Simulation summary

| compound | space group | system | method | remark | result | observed |
|---|---|---|---|---|---|---|
| Hg<sub>2</sub>Zn<sub>5</sub>S<sub>7</sub> | I-4m2 | (001)-plane biaxial strain: -3% | r²SCAN | - | harmonic mean of the directional hole effective masses 0.408 m0; strain energy 9.655 meV per atom; average of the two in-plane principal stresses (tension taken as positive) -2.502 GPa | - |
| Mo<sub>3</sub>Te<sub>4</sub>(01-12) (R-3)/BiSe<sub>2</sub>(100) (C2/m) interface | - | - | r2SCAN+rVV10 | this method failed a lab check: work of separation | work per unit area to separate the interface into two free surfaces 0.60 J/m2 | - |
| CuAgGeS<sub>2</sub>Te | Cm | (010)-plane biaxial strain: +3% | GGA-PBEsol | without LO-TO splitting | top zone-centre optical mode 343 cm^-1 | - |
| silinaite (NaLiSi<sub>2</sub>O<sub>5</sub>·2H<sub>2</sub>O) | - | - | r²SCAN | - | modulus of rigidity (G) 39.4 GPa; elastic modulus (E) 94.7 GPa; Poisson's coefficient ν 0.20; mass per unit volume 2.26 g/cm³; bulk modulus under hydrostatic loading 51.9 GPa; A<sub>U</sub> 0.46 | density 2.24 g/cm³ (silinaite) |
| EuAuP | P6<sub>3</sub>/mmc | - | HSE | - | calculated VBM–CBM gap 0.00 eV | - |
| B<sub>2</sub>SeS<sub>2</sub> | I4<sub>1</sub>md | temp. 300 K | r²SCAN | - | frequency ω at which the normalized cumulative κ<sub>L</sub> reaches 50% 62 cm^-1; frequency ω at which the normalized cumulative κ<sub>L</sub> reaches 90% 249 cm^-1 | - |
| rock-salt magnesium oxide | - | vacancy–N complex (V<sub>Mg</sub>–N<sub>O</sub>) | HSE | N_O–v_Mg(+3) can rearrange into a lower defect; N_O–v_Mg can rearrange into a lower defect | metastable (4+/3+) defect level above the top of the valence band 0.08 eV; metastable (4+/3+) defect level below the bottom of the conduction band 6.46 eV; metastable (3+/2+) defect level above the top of the valence band 1.23 eV; metastable (3+/2+) defect level below the bottom of the conduction band 5.31 eV | - |
| Bi<sub>2</sub>MgSe<sub>4</sub> | R-3m | - | r2SCAN+rVV10 | - | 11 component of the elastic stiffness tensor in Voigt notation 89.9 GPa; 12 component of the elastic stiffness tensor in Voigt notation 29.5 GPa; 13 component of the elastic stiffness tensor in Voigt notation 20.3 GPa; 33 component of the elastic stiffness tensor in Voigt notation 42.4 GPa; 44 component of the elastic stiffness tensor in Voigt notation 18.4 GPa; 14 component of the elastic stiffness tensor in Voigt notation 6.0 GPa | - |
| GdCr<sub>3</sub>(BO<sub>3</sub>)<sub>4</sub> (gadolinium chromium borate) | R32 | - | r2SCAN+U | - | effective DOS N<sub>v</sub> (T = 300 K) 1.4e+20 cm⁻³; splitting between the top valence band and the next same-spin band 0.04 eV; absolute VBM↑–VBM↓ separation 0.93 eV | - |
| HfZr<sub>5</sub>Al<sub>2</sub> | Pbam | - | r²SCAN | - | average QTAIM charge of Hf 0.18 e; average QTAIM charge of Zr 0.45 e; average QTAIM charge of Al -1.21 e | - |
| CuAu-ordered InAlAs<sub>2</sub> | - | native Al interstitial | r2SCAN+rVV10 with HSE06 band edges | further charges may be stable | ZPL of the conduction-band-to-defect transition (initial charge state +3) 0.84 eV; lattice reorganization energy λ (e⁻ capture, initial q = +3) 0.06 eV; luminescence band maximum for radiative capture of an electron by the defect with charge +3 0.78 eV; 300 K emission peak width (FWHM) for capture of a CBM electron by the +3 charge state 0.14 eV | - |
| Rb3SiS3 | C2/m | - | r2SCAN+rVV10 | - | mean atomic volume 29.8 Å3/atom | - |
| HfIrGa | Pnma | - | r²SCAN | - | unscreened plasma frequency 4.10 eV; root-mean-square Fermi velocity 4.90 ×10⁵ m/s; resistivity–mean free path product (ρλ) 15.1 ×10⁻¹⁶ Ω m²; lowest plasma frequency ω<sub>p</sub> 3.17 eV; max. plasma freq. 4.57 eV; product of resistivity and electron mean free path along the most favourable axis 11.8 ×10⁻¹⁶ Ω m² | - |
| Hf<sub>2</sub>Cu<sub>2</sub>Ga | P4/mbm | - | r²SCAN | - | interband imaginary permittivity ε″ at 0.5 eV 69; interband imaginary permittivity ε″ at 0.75 eV 40; interband imaginary permittivity ε″ at 1 eV 33; interband imaginary permittivity ε″ at 1.25 eV 27; interband imaginary permittivity ε″ at 1.5 eV 27; interband imaginary permittivity ε″ at 2 eV 22 | - |
| amorphous Si67La33 oxynitride with 55% N | - | - | r²SCAN | a learned potential made the glass | total dielectric constant (electronic + ionic) 13.507 | - |
| FrNiBr<sub>3</sub> | P6<sub>3</sub>/mmc | - | r2SCAN+U+rVV10 shifted to the HSE06 gap | - | static index of refraction (electronic only) 1.90; electronic contribution to the dielectric constant 3.61; optical constant n at 589 nm 1.95; double refraction at long wavelengths 0.030; birefringence at 589 nm 0.035; Abbe number (ν<sub>d</sub>) 24 | - |
| Ti3NbPd2 | P4/mmm | - | r²SCAN | - | ε<sub>1</sub> at 633 nm -7.8; dielectric loss factor ε″ at 633 nm wavelength 17 | - |
| K2Li2CeS4 | C2/m | - | r²SCAN | - | n(K 3p) per atom summed over filled states 6.0; DOS-weighted average of E − E<sub>VBM</sub> over occupied K 3p states -12.88 eV; n(Ce 5d) per atom summed over filled states 2.2; n(Ce 4f) per atom summed over filled states 1.0; DOS-weighted average of E − E<sub>VBM</sub> over occupied Ce 4f states -0.57 eV; n(S 3p) per atom summed over filled states 4.9 | - |
| SmCoAsO | P4/nmm | - | r²SCAN | - | resistivity–mean free path product along the worst axis 929 ×10⁻¹⁶ Ω m²; spin polarization of the current 40 % | - |
| CuAu-ordered Ga<sub>2</sub>SbAs | - | substitutional O impurity at the As site | r2SCAN+rVV10 with HSE06 band edges | further charges may be stable | (1+/1−) defect level above the top of the valence band 0.18 eV; (1+/1−) defect level below the bottom of the conduction band 0.48 eV | - |
| SrPdGeO<sub>5</sub> | C2/c | - | r²SCAN | - | mass per unit volume 5.63 g/cm³ | - |
| Cs<sub>3</sub>Re<sub>4</sub>O<sub>4</sub>(PO<sub>4</sub>)<sub>3</sub> | P-43m | - | r²SCAN | - | n(Cs 5p) per atom summed over filled states 6.0; DOS-weighted average of E − E<sub>VBM</sub> over occupied Cs 5p states -10.02 eV; n(Re 5d) per atom summed over filled states 4.8; DOS-weighted average of E − E<sub>VBM</sub> over occupied Re 5d states -5.30 eV; n(P 3p) per atom summed over filled states 1.0; DOS-weighted average of E − E<sub>VBM</sub> over occupied P 3p states -9.19 eV | - |
| TaCo<sub>7</sub> | Fm-3m | neutral missing Co atom (next to 12 Co), supercell size: 32 atoms | r²SCAN | doubtful | total spin moment m<sub>s</sub> of the cell 37.16 Bohr magnetons | - |
| Ca5Y | P2/m | - | r²SCAN | - | number of interstitial electrons per formula unit 0.49 | - |
| Na<sub>2</sub>Mn<sub>3</sub>O<sub>7</sub> | P-1 | - | Boltzmann equation in r2SCAN+U | - | relative contribution of phonon coherences to the lattice thermal conductivity at 300 K (BTE, r2SCAN+U) 6.58 %; mean fractional linewidth ⟨Γ/ω⟩ at T = 300 K from the r2SCAN+U phonon Boltzmann equation 1.47 % | - |
| KCrAlH6 | P-6m2 | - | r²SCAN | - | heat of formation -0.16 eV per atom | - |
| ZrTe | P-6m2 | +0.8% biaxial strain in the (10-10) plane | r²SCAN | - | mean atomic volume 24.5 Å3/atom | unstrained ZrTe (P-6m2): volume 23.68 Å³/atom (diffraction) |
| 3R-tungsten diselenide | R3m | native Se interstitial, in the growth environment that most promotes this defect | r2SCAN+rVV10 with HSE06 band edges | - | formation energy for E<sub>F</sub> in the middle of the band gap 3.97 eV | - |
| TiAl(101)/orthorhombic perovskite-structured LaScO<sub>3</sub>(100) interface | - | - | r2SCAN+rVV10 | - | metal–substrate distance 0.994 Å | - |
| CoU<sub>2</sub>S<sub>5</sub> | C2/c | - | r²SCAN | - | bulk modulus B 76 GPa | - |
| TiPd<sub>5</sub>Si | P4/mmm | - | r²SCAN | - | distance between the nearest palladium and silicon atoms 2.44 Å; Pd–Pd nearest-neighbor distance 2.76 Å; distance between the nearest titanium and palladium atoms 2.76 Å | - |
| Ag2ZnGeSe4 | I-4 | - | r²SCAN | - | Ag RMS displacement per axis at 0 K 0.056 Å; Zn RMS displacement per axis at 0 K 0.052 Å; Ge RMS displacement per axis at 0 K 0.042 Å; Se RMS displacement per axis at 0 K 0.046 Å | - |